In2SeS2 (I41md) | r²SCAN and r²SCAN+rVV10 (remark: signs depend on the cell's orientation) | electronic contribution to the Pockels coefficient r33: -1.82 pm/V | electronic contribution to the Pockels coefficient r51: 0.27 pm/V | electronic contribution to the Pockels coefficient r13: 0.26 pm/V
Ga4AlSb5 (I-4) | DFT (PBEsol) (remark: without LO-TO splitting) | top zone-centre optical mode: 301 1/cm
Pd8Zn3P2 (Cmmm), (110) face, thickness t = 13.0 Å | r2SCAN meta-GGA | E_vac − E_F: 4.59 eV
VOF2 (Imm2), 2D slab, 2-layer slab | HSE06+D3 | surface ionisation energy: 9.03 eV
RbTiO(PO4) (Pna21) | DFT (PBEsol) | volume per atom: 13.9 Å3/atom; vs measured: volume = 14.00 Å³/atom (diffraction)
Mn2TiSb (Fm-3m) | r2SCAN meta-GGA | μ_0M_s: 0.92 T | spin polarization ratio at the Fermi level: -16 %
Cs2KZnF6 (Fm-3m) | r2SCAN meta-GGA | average QTAIM atomic volume of Cs: 33.3 Å³ | average QTAIM atomic volume of K: 17.7 Å³ | average QTAIM atomic volume of Zn: 7.4 Å³ | average QTAIM atomic volume of F: 15.1 Å³
film of cubic PbS(100) on tetragonal Cu2CdGeSe4(001) | r²SCAN+rVV10 with HSE06 band edges | valence band step from Cu2CdGeSe4 to PbS: 0.14 eV
RuTaO4 (I41md) | HSE06 hybrid DFT | softest optical mode frequency at q = 0 (negative if unstable): 123.7 1/cm
BaNiN (P4/mmm) | r2SCAN meta-GGA | unscreened plasma frequency: 4.24 eV | root-mean-square Fermi velocity: 5.79 ×10⁵ m/s | ρ_0 × λ: 15.9 ×10⁻¹⁶ Ω m² | ħω_p,min: 2.28 eV | largest intraband plasma frequency: 6.59 eV | product of resistivity and electron mean free path along the most favourable axis: 6.44 ×10⁻¹⁶ Ω m²
rhombohedral ScF3 (R-3c), neutral V_F center, simulation box of 32 atoms | r2SCAN meta-GGA | net spin magnetic moment per cell: 1 μB | maximum atom-resolved spin moment: 0.210 μB
Mn2Rh3Si (Cmmm), (010) face, thickness t = 6.3 Å | DFT (PBEsol) | mean nearest-neighbour distance: 2.504 angstrom | slab thickness d between the centres of the outermost atoms: 4.404 angstrom | minimum distance between any two atoms: 2.433 angstrom
Sr2Pt4GaSn3 (P-4m2) | r2SCAN meta-GGA | interband ε_2 at 0.5 eV: 81 | interband ε_2 at 0.75 eV: 50 | interband ε_2 at 1 eV: 36 | interband ε_2 at 1.25 eV: 25 | interband ε_2 at 1.5 eV: 17 | interband ε_2 at 2 eV: 14
C14H12B2O4 (P21/c) | r²SCAN+rVV10 | E_form: -0.38 eV atom⁻¹
Pu2Pd2In (P4/mbm) | r2SCAN meta-GGA (remark: metallic, and in good metals electrons carry most of the heat) | ratio of bulk modulus to shear modulus: 2.67 | longitudinal sound velocity: 3.26 km/s | transverse sound velocity: 1.63 km/s | Debye sound velocity v_D: 1.83 km/s | T_Debye: 192 K | κ_min: 0.45 W m⁻¹ K⁻¹
CsBa2Ta3O10 (P4/mmm) | r2SCAN meta-GGA | theoretical band gap E_g: 2.47 eV
In2SnBi2 (C2/m) | r²SCAN+rVV10 | bare conduction-electron plasma energy E_p: 8.31 eV | negative of the ratio of the real to the imaginary part of the permittivity at 633 nm: 1.0 | α_s (opaque sample): 18 % | visible light transmission (VLT) through a 10 nm film: 17 % | ⟨ε_2^inter⟩ (800–2500 nm): 34
NaGeO6I (P312), (0001) plane strained biaxially by -3%, remaining dimensions unchanged | HSE06 hybrid DFT | softest optical mode frequency at q = 0 (negative if unstable): 167.7 1/cm
CsSnVBr6 (P312) | HSE06 hybrid DFT | theoretical min. direct gap: 1.08 eV | theoretical band gap in the presence of spin-orbit coupling: 1.01 eV
AlSc2In (Cmcm) | HSE06 hybrid DFT | E_form: -0.46 eV atom⁻¹
FeCr2Ti3(PO4)6 (P1) | r²SCAN+U | ratio of bulk modulus to shear modulus: 2.43 | longitudinal sound velocity: 7.65 km/s | transverse sound velocity: 3.94 km/s | Debye sound velocity v_D: 4.42 km/s | T_Debye: 569 K | κ_min: 1.6 W m⁻¹ K⁻¹
LaHfNbO6 (P-31c), ε_biax = -1% in the (0001) plane | r2SCAN meta-GGA | total (electronic + ionic) dielectric constant: 27.8
Ba2ZrTe2Se2 (Pbam) | r²SCAN+rVV10 | theoretical band gap E_g: 0.87 eV
Rb3OF (C2/c) | r²SCAN+rVV10 shifted to the HSE06 gap | long-wavelength refractive index: 1.69 | electronic dielectric constant: 2.86 | real part of the complex refractive index at 589 nm: 1.91 | long-wavelength birefringence: 0.098 | double refraction for 589 nm light: 0.303 | direct absorption onset at α = 1 μm⁻¹: 1.75 eV